## intermetallic Ta2Mn3Al (space group P6_3/mmc, #194)
DFT (r2SCAN) results
volume: 14 A^3/atom

## francium lutetium sulfide (FrLuS2) (space group P6_3/mmc, #194)
r²SCAN+SOC results
volume: 29 A^3/atom

## CuLaO2 (space group R-3m)
DFT (PBEsol) results
volume: 13 A^3/atom

## CsCl-type HK (space group Pm-3m, #221)
hybrid DFT (HSE06) results
volume: 19 A^3/atom
expt.: HK (Fm-3m): volume = 23.15 Å³/atom (diffraction)

## potassium copper phosphide (K3Cu3P2) (space group R-3m, #166), at 1 GPa
DFT (r2SCAN) results
volume: 22 A^3/atom
expt.: K3Cu3P2 (R-3m) at ambient pressure: volume = 23.53 Å³/atom (diffraction)

## titanium manganese gold phosphide (TiMnAuP) (space group P4/nmm, #129)
r²SCAN+rVV10 results
volume: 14 A^3/atom

## AtH2Na3 (space group I4/mmm, #139)
rev-vdW-DF2 results
volume: 22 A^3/atom

## K2NiF4-type MoO4Sr2
DFT (PBEsol) results
volume: 14 A^3/atom

## intermetallic BaMg4Au4 (space group P4_2/nmc, #137)
DFT (r2SCAN) results
volume: 23 A^3/atom

## magnesium iridium boride (Mg2Ir2B) (space group P4/mbm, #127)
DFT (r2SCAN) results
volume: 14 A^3/atom

## α-GaHO2 (space group Pnma, #62)
DFT (r2SCAN) results
volume: 8 A^3/atom
expt.: volume = 8.19 Å³/atom (diffraction)

## antiperovskite OPbSr3
r²SCAN+rVV10 results
volume: 27 A^3/atom
expt.: volume = 27.32 Å³/atom (diffraction)